MgF2 (C2/m) / r2SCAN+rVV10 (remark: without LO-TO splitting) / highest phonon wavenumber at q = 0 (without LO–TO splitting): 627 cm-1; vs experiment: MgF2 (rutile, P42/mnm): highest zone-centre phonon = 511.2 cm⁻¹ (single crystal, 300 K, Raman spectroscopy)
AgCuTi (P3m1) / GGA-PBEsol (remark: without LO-TO splitting) / highest phonon wavenumber at q = 0 (without LO–TO splitting): 243 cm-1
CaGa (Cmcm) / PET-OMAD-S (machine-learned potential) (remark: without LO-TO splitting) / highest phonon wavenumber at q = 0 (without LO–TO splitting): 210 cm-1
PdTe2 (P-3m1), +2.4% biaxial strain in the (0001) plane, other dimensions held / PET-MAD-S 1.6 (machine-learned potential) (remark: without LO-TO splitting) / highest phonon wavenumber at q = 0 (without LO–TO splitting): 169 cm-1
Ac2O2(CN2) (P-3m1) / r2SCAN+rVV10 (remark: without LO-TO splitting) / highest phonon wavenumber at q = 0 (without LO–TO splitting): 2087 cm-1
SnBrF (Cmcm) / r2SCAN+rVV10 (remark: without LO-TO splitting) / highest phonon wavenumber at q = 0 (without LO–TO splitting): 306 cm-1
V3CdN (Pm-3m) / GGA-PBEsol (remark: without LO-TO splitting) / highest phonon wavenumber at q = 0 (without LO–TO splitting): 668 cm-1
ScAlN2 (R-3m), -1.6% biaxial strain in the (0001) plane / GGA-PBEsol (remark: without LO-TO splitting) / highest phonon wavenumber at q = 0 (without LO–TO splitting): 701 cm-1
gallium selenide (C2/m) / r2SCAN+rVV10 (remark: without LO-TO splitting) / highest phonon wavenumber at q = 0 (without LO–TO splitting): 309 cm-1; vs experiment: GaSe (ε, P-6m2): highest zone-centre phonon = 308 cm⁻¹ (298 K, A1' mode, Raman)
BaSiN2 (Cccm) / r²SCAN (remark: without LO-TO splitting) / highest phonon wavenumber at q = 0 (without LO–TO splitting): 1114 cm-1
ordered Hg0.5Mg0.5Te (P63mc) / GGA-PBE (remark: without LO-TO splitting) / highest phonon wavenumber at q = 0 (without LO–TO splitting): 253 cm-1
beryllium telluride (F-43m) / r²SCAN (remark: without LO-TO splitting) / highest phonon wavenumber at q = 0 (without LO–TO splitting): 455 cm-1; vs experiment: BeTe (F-43m): highest zone-centre phonon = 461 cm⁻¹ (film, Raman scattering)
KRh2P2 (I4/mmm) / PET-OMAD-S (machine-learned potential) (remark: without LO-TO splitting) / highest phonon wavenumber at q = 0 (without LO–TO splitting): 374 cm-1
Ca5Zr3F22 (P21212) / r²SCAN (remark: without LO-TO splitting) / highest phonon wavenumber at q = 0 (without LO–TO splitting): 589 cm-1
rhombohedral aluminum carbide, +0.5% biaxial strain parallel to (0001) / GGA-PBEsol (remark: without LO-TO splitting) / highest phonon wavenumber at q = 0 (without LO–TO splitting): 861 cm-1; vs experiment: Al4C3 (R-3m): highest zone-centre phonon = 864 cm⁻¹ (the highest of six Raman-active modes, at room temperature, by Raman spectroscopy, on a powder)
BaBi2S4 (Pnma) / r²SCAN (remark: without LO-TO splitting) / highest phonon wavenumber at q = 0 (without LO–TO splitting): 295 cm-1
claudetite (arsenic trioxide) / r2SCAN+D4 (remark: without LO-TO splitting) / highest phonon wavenumber at q = 0 (without LO–TO splitting): 856 cm-1; vs experiment: highest zone-centre phonon = 814 cm⁻¹ (Raman)
ferroelectric orthorhombic zirconia / GGA-PBEsol (remark: without LO-TO splitting) / highest phonon wavenumber at q = 0 (without LO–TO splitting): 712 cm-1; vs experiment: ZrO2 (monoclinic, P21/c): highest zone-centre phonon = 757 cm⁻¹ (highest Raman-active mode, Raman spectroscopy)
rock-salt HfN (Fm-3m), +1.6% uniaxial strain along [110] / PET-OMat-S (machine-learned potential) (remark: without LO-TO splitting) / highest phonon wavenumber at q = 0 (without LO–TO splitting): 480 cm-1
Pb2SnIF5 (Cm) / r2SCAN+rVV10 (remark: without LO-TO splitting) / highest phonon wavenumber at q = 0 (without LO–TO splitting): 374 cm-1
La2MgSi3O10 (P-1) / r²SCAN (remark: without LO-TO splitting) / highest phonon wavenumber at q = 0 (without LO–TO splitting): 965 cm-1
PbZnS2 (P63mc) / GGA-PBEsol (remark: without LO-TO splitting) / highest phonon wavenumber at q = 0 (without LO–TO splitting): 313 cm-1
ordered CdSe0.25Te0.75 (P3m1), -2% biaxial strain parallel to (0001) / bond-order (force field) (remark: without LO-TO splitting) / highest phonon wavenumber at q = 0 (without LO–TO splitting): 214 cm-1
ferroelectric lithium niobate (R3c), at 8 GPa / GGA-PBEsol (remark: without LO-TO splitting) / highest phonon wavenumber at q = 0 (without LO–TO splitting): 900 cm-1; vs experiment: LiNbO3 (R-3) at ambient pressure: highest zone-centre phonon = 738 cm⁻¹ (powder, Raman scattering)